Computed values

Task: estimate the r2SCAN result for NaCd2Zn2P3 (R-3m).
Answer: Na phonon band center 144 1/cm, Cd phonon band center 91 1/cm, Zn phonon band center 139 1/cm and P phonon band center 250 1/cm

Task: estimate the r2SCAN+U result for ZrNiBi2O6 (P21/c, no. 14).
Answer: Bi phonon band center 95 1/cm, Ni phonon band center 202 1/cm, Zr phonon band center 217 1/cm and O phonon band center 361 1/cm

Task: estimate the r2SCAN result for In2Cu2SeS3 (C2, no. 5).
Answer: DOS-weighted average phonon frequency ω_av 176 1/cm, Θ_D from the first moment of the phonon DOS 337 K, maximum phonon gap 35 1/cm, E_ZPE 32.7 meV atom⁻¹ and c_v at 298 K 0.348 J/(g K)

Task: estimate the r2SCAN result for gadolinium tungstate (C2/c, no. 15).
Answer: Gd phonon band center 131 1/cm, W phonon band center 196 1/cm and O phonon band center 465 1/cm

Q: What does r2SCAN give for orthorhombic barium indium oxide?
A: The Ba phonon band center is 107 1/cm, the In phonon band center is 168 1/cm and the O phonon band center is 348 1/cm.

Q: What does r2SCAN+rVV10 give for MoWSe3S (P-6m2, no. 187)?
A: The W phonon band center is 166 1/cm, the Mo phonon band center is 237 1/cm, the Se phonon band center is 197 1/cm and the S phonon band center is 324 1/cm.

Task: estimate the r2SCAN result for alpha-dizirconium oxide phosphate.
Answer: Zr phonon band center 233 1/cm, P phonon band center 652 1/cm and O phonon band center 502 1/cm

Task: estimate the r2SCAN+rVV10 result for V3Te2 (I4/mmm, no. 139).
Answer: V phonon band center 192 1/cm and Te phonon band center 112 1/cm

Task: estimate the r2SCAN+U result for VTi2MgO6 (R3, no. 146).
Answer: Mg phonon band center 333 1/cm, Ti phonon band center 308 1/cm, V phonon band center 264 1/cm and O phonon band center 439 1/cm

Q: What does r2SCAN+rVV10 give for GeSb2Te4 (Pbam)?
A: The DOS-weighted average phonon frequency ω_av is 95 1/cm, the Θ_D from the first moment of the phonon DOS is 183 K, the maximum phonon gap is 0 1/cm, the E_ZPE is 17.7 meV atom⁻¹ and the c_v at 298 K is 0.207 J/(g K).
In experiments on GeSb2Te4 (trigonal layered septuple-layer structure with Ge/Sb site disorder, R-3m), the Debye temperature is 164 K (single crystal, calorimetric, low-temperature heat capacity fit).

Q: What does r2SCAN+rVV10 give for CsAgCl2 (Cmcm)?
A: The Cs phonon band center is 56 1/cm, the Ag phonon band center is 68 1/cm and the Cl phonon band center is 141 1/cm.

Task: estimate the r2SCAN result for disodium tetrasulfide (I-42d, no. 122).
Answer: Na phonon band center 136 1/cm and S phonon band center 217 1/cm

Q: What does r2SCAN+rVV10 give for CsNaSe (P4/nmm)?
A: The Cs phonon band center is 55 1/cm, the Na phonon band center is 165 1/cm and the Se phonon band center is 100 1/cm.

Task: estimate the r2SCAN+U result for TaMnCa2O6 (P21/m, no. 11).
Answer: Ca phonon band center 212 1/cm, Mn phonon band center 265 1/cm, Ta phonon band center 183 1/cm and O phonon band center 419 1/cm

Task: estimate the r2SCAN result for calcium closo-dodecaborate (C2/c, no. 15).
Answer: Ca phonon band center 150 1/cm, B phonon band center 725 1/cm and H phonon band center 1384 1/cm

Q: What does r2SCAN give for yttrium oxide fluoride (Pnma, no. 62)?
A: The Y phonon band center is 191 1/cm, the O phonon band center is 418 1/cm and the F phonon band center is 298 1/cm.